| formula | symmetry | system | expt. | method | remark | result |
|---|---|---|---|---|---|---|
| KRuO3 | P21/c | +1% biaxial strain in the (001) plane | - | vdW-DF | doubtful: the k-mesh, or the interpolation on it, may be too coarse | maximum local spin moment 0.149 μB |
| C24H26Cl2CoN4O16 | P-1 | - | - | r2SCAN+rVV10 | - | bulk modulus K 16 GPa |
| HfTi2Ni4Sb4 | I-42m | - | - | r²SCAN | - | zz component of the Hf electric-field-gradient tensor in its principal axis system -2.46 ×10²¹ V/m²; asymmetry parameter of the electric field gradient at Hf 0.00; abs(C_Q) for Hf 200 MHz; maximum hafnium nuclear quadrupole resonance (NQR) frequency 42.9 MHz; zz component of the Ti electric-field-gradient tensor in its principal axis system 0.20 ×10²¹ V/m²; asymmetry parameter of the electric field gradient at Ti 0.00 |
| tetragonal Cu3AsS4 | - | at p = 6 GPa | Cu3AsS4 (Pmn21) at ambient pressure: volume 18.27 Å³/atom (diffraction) | r²SCAN | - | atomic volume 17.0 Å³ per atom |
| non-crystalline (HfO2)0.51(ZrO2)0.39(TiO2)0.1 | - | - | - | r2SCAN+rVV10 | a learned potential made the glass | dens. 7.359 g/cc; elastic modulus (E) 135.603 GPa; avg. CN of cations 6.390; mean bond distance 2.106 angstrom; formation energy -3.650 eV per atom |
| Sr3AlP3 | Pnma | - | - | r2SCAN+rVV10 | - | P a-axis RMS displacement at 298 K 0.096 angstrom; root-mean-square displacement of phosphorus atoms along b at 298 K 0.089 angstrom; √⟨u_c²⟩ of P at 298 K 0.093 angstrom |
| La2MgO4 | Cmce | - | - | r²SCAN | - | abs(C_Q) for Mg 15.8 MHz; maximum magnesium nuclear quadrupole resonance (NQR) frequency 4.72 MHz |
| HfVMoGa4 | I-4m2 | - | - | HSE | - | atomic volume 15.5 Å³ per atom |
| Sr3ScP3 | #14 | interstitial Sr (Sr_i) | - | r2SCAN+rVV10 with HSE06 band edges | further charges may be stable | 300 K emission peak width (FWHM) for capture of a VBM hole by the +1 charge state 0.26 eV |
| IrSbS | #29 | - | - | r²SCAN | - | dν/dP of the highest-wavenumber mode 3.0 cm-1/GPa; −d ln ω_max/d ln V 1.25; lowest mode gamma of vibrations at 50 cm-1 or higher 0.8; bulk modulus (K) 153 GPa |
| β-Ag3VO4 | - | - | - | r²SCAN | - | effective mass of conduction electrons within the a–b plane 0.69 m0; effective electron mass in the c direction 0.68 m0 |
| La6N4Te | #63 | - | - | r²SCAN | - | number of electrons in occupied 5s states per Te atom 1.6; occupied Te 5s band center relative to the Fermi level -12.21 eV; number of electrons in occupied 5p states per Te atom 4.3; occupied Te 5p band center relative to the Fermi level -4.07 eV |
| ThSi2-type USi2 | - | - | - | r²SCAN | - | E_coh 5.35 eV per atom |
| LiBaSmS3 | #62 | - | - | r²SCAN | - | ΔH_f -2.24 eV per atom |
| La6N4SeS | #12 | - | - | HSE | - | calculated bandgap 0.00 eV |
| LaPdSi | #109 | - | - | r²SCAN | - | intraband plasma frequency Ω_p 3.1 eV; rms Fermi velocity 0.37 ×10⁶ m/s; spin-summed Fermi-level DOS 0.61 per eV per atom; electron-phonon interaction constant λ_el-ph 0.71; transport e-ph coupling strength (λ_tr) 0.75; λ_tr-weighted median phonon energy 13 meV |